Calculations on hexagonal Sr(0001)/rhombohedral GeSb2Te4(0001) with r²SCAN+rVV10 (remark: this method failed a lab check: work of separation) yield a work of separation of 1.35 J/m2.
Calculations on cotunnite (Cl2Pb) with rev-vdW-DF2 yield a computed minimum direct band gap of 3.910 eV. When it is measured, the band gap is 4.86 eV (probably a direct gap, at an unstated temperature, from optical spectra, on microcrystals embedded in NaCl).
With r²SCAN+U, we obtain for B5CoO10Y in P2_1/c a ΘCW of 5.1 K.
With r²SCAN+rVV10, we obtain for C13H18N4O3S in P-1 an effective mass of electrons of 5.20 m₀.
With r²SCAN+U, we obtain for InMnO3 in P2_1/m a main component Vzz of the EFG tensor at Mn of 5.42 ×10²¹ V/m², a (Vxx − Vyy)/Vzz at the Mn site of 0.28, a size of the Mn NMR quadrupolar coupling CQ of 43.2 MHz, a max. NQR freq. (Mn) of 12.8 MHz, a main component Vzz of the EFG tensor at In of 10.9 ×10²¹ V/m² and a (Vxx − Vyy)/Vzz at the In site of 0.50.
With r²SCAN+rVV10, we obtain for hexagonal Be(0001)/cubic NbC(100) a work of separation of 2.00 J/m2, a shortest distance across the interface of 1.82 angstrom and a junction contact potential of 1.79 eV.
With r²SCAN+rVV10, we obtain for Bi2GeTe3Y6 in C2/m a volume-normalised absorption cross-section of a small spherical particle in water over 400–700 nm of 12 μm²/μm³ and a volume-normalised absorption cross-section of a small spherical particle in water over 700–1350 nm of 8.8 μm²/μm³.
Calculations on FeLa6Sn2 in P-62m with r2SCAN yield an abs(m_spin) on Fe (SOC) of 2.87 μB.